Fr2AgFeF6 (space group Fm-3m) by r2SCAN+U → E above hull 0.0 meV atom⁻¹, density 6.71 g/cm3, E<sub>form</sub> (SOC) -2.546 eV atom⁻¹
Mg<sub>3</sub>O<sub>6</sub>Ru (space group R-3) by r2SCAN meta-GGA → magnetic moment 0.20 Bohr magnetons per atom
trigonal Cl<sub>9</sub>Cs<sub>3</sub>Sb<sub>2</sub> (space group P321), cell and ions relaxed in r2SCAN+rVV10 by evGW0 → calculated smallest direct gap 4.18 eV [experiment: Cl9Cs3Sb2 (orthorhombic beta phase, Pnma): optical gap 2.86 eV (UV-vis absorption)]
BaN<sub>8</sub>SrV<sub>4</sub> (space group P-31m) by r2SCAN meta-GGA → bulk modulus divided by modulus of rigidity 2.01, v<sub>l</sub> 6.03 km s⁻¹, shear-wave speed c<sub>s</sub> 3.30 km s⁻¹, mean acoustic wave velocity 3.68 km s⁻¹, Θ<sub>D</sub> 446 K, κ<sub>L</sub>,min 1.2 W/mK
AgBa<sub>2</sub>Bi (space group Fm-3m), valence-band holes by r2SCAN + spin-orbit coupling (remark: The undoped crystal's own electrons and holes change the coefficient by 10 μV/K or more up to 10¹⁸ per cm³ at 300 K, up to 10¹⁹ at 600 K and up to 10²⁰ at 900 K, and the second set's often at heavier doping and lower temperature too. Those values, of which some even have their sign reversed, hang on the gap, and on giving electrons and holes the same relaxation time. r2SCAN usually makes a gap too narrow. HSE06 gives these bands a gap of 0.23 eV) → peak relaxation-time-normalized power factor at 300 K 22 ×10¹⁰ W/(m K² s), peak relaxation-time-normalized power factor at 600 K 63 ×10¹⁰ W/(m K² s), peak relaxation-time-normalized power factor at 900 K 100 ×10¹⁰ W/(m K² s)
CuLaP<sub>2</sub>Zn (space group P3m1), valence-band holes by r2SCAN + spin-orbit coupling (remark: The undoped crystal's own electrons and holes change the coefficient by 10 μV/K or more up to 10¹⁸ per cm³ at 300 K, up to 10¹⁹ at 600 K and up to 10²⁰ at 900 K, and the second set's often at heavier doping and lower temperature too. Those values, of which some even have their sign reversed, hang on the gap, and on giving electrons and holes the same relaxation time. r2SCAN usually makes a gap too narrow. HSE06 gives these bands a gap of 0.48 eV) → Seebeck coefficient α for a doping density of 1e+18/cm³ at 300 K 424 μV K⁻¹, Seebeck coefficient α for a doping density of 1e+19/cm³ at 300 K 263 μV K⁻¹, Seebeck coefficient α for a doping density of 1e+20/cm³ at 300 K 101 μV K⁻¹, Seebeck coefficient α for a doping density of 1e+21/cm³ at 300 K 42 μV K⁻¹
CuLiMgS<sub>4</sub>Si (space group I-4) by r2SCAN meta-GGA → average volume per atom 19.4 Å3/atom
As<sub>4</sub>Nb<sub>5</sub>Pd<sub>4</sub> (space group I4/m) by r2SCAN meta-GGA → mean ε2 over 800–2500 nm (interband only, no Drude term) 42
Na3VSi4O11·H2O (space group P-1) by r2SCAN+U → average net Bader charge per Na atom 0.90 e, average net Bader charge per V atom 2.04 e, average net Bader charge per H atom 0.62 e, average net Bader charge per Si atom 3.33 e, average net Bader charge per O atom -1.61 e
Ag2Sc2TiS6 (space group P-31m), holes by HSE06 + spin-orbit coupling → Seebeck coefficient α for a doping density of 1e+18/cm³ at 600 K 614 μV K⁻¹, Seebeck coefficient α for a doping density of 1e+19/cm³ at 600 K 419 μV K⁻¹, Seebeck coefficient α for a doping density of 1e+20/cm³ at 600 K 247 μV K⁻¹, Seebeck coefficient α for a doping density of 1e+21/cm³ at 600 K 111 μV K⁻¹
C<sub>2</sub>ReY<sub>2</sub> (space group Pnma) by r2SCAN meta-GGA → elastic shear modulus 77.5 GPa, Young's modulus 193 GPa, Poisson's ratio 0.25, density 7.75 g/cm3, hydrostatic bulk modulus 127 GPa, universal anisotropy index A^U 0.26
C<sub>12</sub>H<sub>12</sub>O<sub>3</sub>SeW (space group P-1) by r2SCAN+rVV10 shifted to the HSE06 gap → n (λ = 589 nm, E at 39° to b) 1.93, principal refractive index at 589 nm (51° from a) 2.11, n (λ = 589 nm, E at 36° to c) 2.12
Hf<sub>2</sub>O<sub>2</sub>PbS<sub>4</sub>Sr (space group Imm2) by AK13 (remark: doubtful) → m<sub>h</sub>* (harmonic average over directions) 1.290 m0
Cl<sub>12</sub>H<sub>6</sub>Re (space group P-1) by r2SCAN+rVV10 → Bader volume averaged over Re sites 11.7 Å^3, Bader volume averaged over H sites 3.7 Å^3, Bader volume averaged over Cl sites 30.0 Å^3
As<sub>2</sub>Co<sub>2</sub>La (space group I4/mmm), (001) surface, half a layer of La termination above As by r2SCAN meta-GGA → WF 2.11 eV
CaCrO<sub>12</sub>P<sub>4</sub> (space group C2/c) by r2SCAN+U → electron m* at 12° relative to the c axis 38 m0, effective electron mass at 12° to the a* axis 49 m0
Fddd TiSi2(111) on Fm-3m LaTe(100) by r2SCAN+rVV10 → work of separation 1.46 J/m², minimum interfacial distance 2.95 Å, Φ(TiSi<sub>2</sub>) − Φ(LaTe) 1.74 eV
P<sub>3</sub>Sr (space group C2/m) by r2SCAN meta-GGA → first moment of the normalized strontium partial phonon density of states 106 1/cm, first moment of the normalized phosphorus partial phonon density of states 276 1/cm
AlMgO<sub>5</sub>P (space group P2<sub>1</sub>/c) by r2SCAN meta-GGA → one-dimensional r.m.s. amplitude of vibration of magnesium atoms at 298 K 0.080 Å, one-dimensional r.m.s. amplitude of vibration of aluminum atoms at 298 K 0.070 Å, one-dimensional r.m.s. amplitude of vibration of phosphorus atoms at 298 K 0.067 Å, one-dimensional r.m.s. amplitude of vibration of oxygen atoms at 298 K 0.089 Å
LaRhSb (space group I4<sub>1</sub>md) by r2SCAN+rVV10 → interband ε<sub>2</sub> at 3 eV 9.4, interband ε<sub>2</sub> at 5 eV 8.0
2H-MoS2 (space group P63/mmc) by r2SCAN+rVV10 → degree of elongation of the equilibrium particle shape 1, ECS flatness 7.86, area fraction of the dominant facet family in the Wulff shape 71 %, area-averaged γ of the equilibrium crystal shape (ECS) 0.48 J/m², energy of formation for a particle 5 nanometres in size -0.864 eV atom⁻¹, Wulff crystal sphericity 0.51
As<sub>2</sub>O<sub>7</sub>Zn<sub>2</sub> (space group C2/c), F dopant on an O site, 8f site at (0.05, 0.35, 0.44), most favorable growth conditions for the defect by r2SCAN with HSE06 band edges → defect formation energy at the valence band maximum (q = +1) -1.46 eV, defect formation energy at the valence band maximum (q = 0) 1.66 eV, defect formation energy at the valence band maximum (q = -1) 3.78 eV
IrY<sub>8</sub>Zn<sub>2</sub> (space group C2/m) by r2SCAN meta-GGA → calculated band gap including spin-orbit coupling 0.00 eV
Ba2Mo3O10 (space group C2/m) by r2SCAN+U → elastic constant C<sub>11</sub> 233 GPa, elastic constant C<sub>12</sub> 86.3 GPa, elastic constant C<sub>13</sub> 59.6 GPa, elastic constant C<sub>22</sub> 167 GPa, elastic constant C<sub>23</sub> 70.1 GPa, elastic constant C<sub>33</sub> 135 GPa